cotunnite-type PbBr2 (Pnma): theory against experiment

Volume
- calculated, revPBE: 52.05 Å³/atom
- calculated, r2SCAN+D4: 30.77 Å³/atom
- calculated, r2SCAN-L: 31.42 Å³/atom
- calculated, SCAN: 31.06 Å³/atom
- calculated, r2SCAN+SOC: 31.87 Å³/atom
- calculated, GGA-PBE: 42.42 Å³/atom
- calculated, GGA-PBEsol: 29.8 Å³/atom
- calculated, rVV10: 31.38 Å³/atom
- calculated, LDA: 28.2 Å³/atom
- calculated, PBE0: 33.07 Å³/atom
- calculated, optB88-vdW: 31.02 Å³/atom
- calculated, HSE: 33.09 Å³/atom
- calculated, r2SCAN+D3: 30.52 Å³/atom
- calculated, r²SCAN: 31.53 Å³/atom
- lab: 30.32 Å³/atom (diffraction)
- lab: 30.34 Å³/atom (diffraction)

Entropy at 300 K
- calculated, PET-OMAD-S (machine-learned potential): 159.8 J/(K mol PbBr2)
- calculated, r²SCAN: 159.3 J/(K mol PbBr2)
- calculated, GGA-PBEsol: 156.5 J/(K mol PbBr2)
- lab: 161.1 J/(mol K) (standard entropy, 298 K)
- lab: 161.5 J/(mol K) (standard entropy, 298.15 K, evaluated compilation)
- lab: 161.4 J/(mol K) (standard entropy, C23, 298 K)
- lab: 162 J/(mol K) (standard entropy, orthorhombic)

Heat capacity at 300 K
- calculated, r²SCAN: 76.56 J/(K mol PbBr2)
- calculated, GGA-PBEsol: 76.14 J/(K mol PbBr2)
- calculated, PET-OMAD-S (machine-learned potential): 76.68 J/(K mol PbBr2)
- lab: 80.12 J/(mol K) (heat capacity, 298 K)
- lab: 81.3 J/(mol K) (heat capacity, 323 K)
- lab: 80.1 J/(mol K) (heat capacity, 298.15 K, evaluated compilation)
- lab: 18.97 cal/(mol K) (heat capacity, 298 K)

Formation energy
- calculated, PBE0: -1.004 eV/atom
- calculated, r2SCAN+D3: -1.061 eV/atom
- calculated, LDA: -0.876 eV/atom
- calculated, GGA-PBE: -0.938 eV/atom
- calculated, GGA-PBEsol: -0.882 eV/atom
- calculated, OFR2: -0.97 eV/atom
- calculated, AM05: -0.892 eV/atom
- calculated, HSE: -1.001 eV/atom
- calculated, optB86b-vdW: -0.927 eV/atom
- calculated, HSE06+D3: -0.99 eV/atom
- calculated, HSEsol: -0.976 eV/atom
- calculated, BEEF-vdW: -0.976 eV/atom
- calculated, r²SCAN: -1.063 eV/atom
- calculated, PET-OMATPES (a learned potential that was trained on r2SCAN), at its own relaxed structure and not DFT's: -1.066 eV/atom
- lab: -66.6 kcal/mol, or -0.963 eV/atom (formation enthalpy, 298 K)

Static dielectric constant
- calculated, r2SCAN+rVV10: 31.7
- calculated, r2SCAN and r2SCAN+rVV10: 31.7
- lab: 43.7 (radio-frequency, at wavelength 130.4 (unit not stated))
- lab: 41.79 (radio-frequency, at wavelength 100 (unit not stated))
- lab: 30 (C23, at 0.5 to 1 MHz)
- lab: 42.94 (radio-frequency, at wavelength 122.3 (unit not stated))

Cohesive energy
- calculated, r²SCAN: 2.89 eV/atom
- calculated, r2SCAN+rVV10: 3.08 eV/atom
- calculated, RPA, on the r2SCAN+rVV10 structure: 2.82 eV/atom
- calculated, diffusion Monte Carlo, on the r2SCAN+rVV10 structure: 3.07 eV/atom
- lab: 2.42 eV per atom (heats of formation)

Density
- calculated, optB86b-vdW: 6.69 g/cm³
- calculated, rev-vdW-DF2: 6.64 g/cm³
- calculated, HSEsol: 6.75 g/cm³
- calculated, GGA-PBEsol: 6.818 g/cm³
- calculated, r²SCAN: 6.44 g/cm³
- calculated, r2SCAN+rVV10: 6.73 g/cm³
- calculated, HSE06+D3: 6.9 g/cm³
- lab: 6.7 g/cm³
- lab: 6.66 g/cm³ (given as specific gravity)
- lab: 6.69 g/cm³ (orthorhombic, 298 K)
- lab: 6.67 g/cm³

Band gap
- calculated, mTASK, on the r2SCAN+rVV10 structure: 5.11 eV
- calculated, HISS, on the r2SCAN+rVV10 structure: 4.41 eV
- calculated, GW (G0W0@r2SCAN): 4.25 eV
- calculated, r2SCAN with spin-orbit coupling, on the r2SCAN+rVV10 structure: 2.90 eV
- calculated, B3LYP: 3.90 eV
- calculated, PBE0: 4.62 eV
- calculated, GGA-PBEsol: 3.04 eV
- calculated, G0W0@r2SCAN, on the r2SCAN+rVV10 structure: 4.66 eV
- calculated, r2SCAN-L: 3.34 eV
- calculated, HSE: 4.05 eV
- calculated, r2SCAN+D3: 3.57 eV
- calculated, B3LYP, on the r2SCAN+rVV10 structure: 4.43 eV
- calculated, r2SCAN, corrected for spin-orbit coupling: 2.87 eV
- calculated, LDA: 2.95 eV
- lab: 4.23 eV (from exciton spectrum)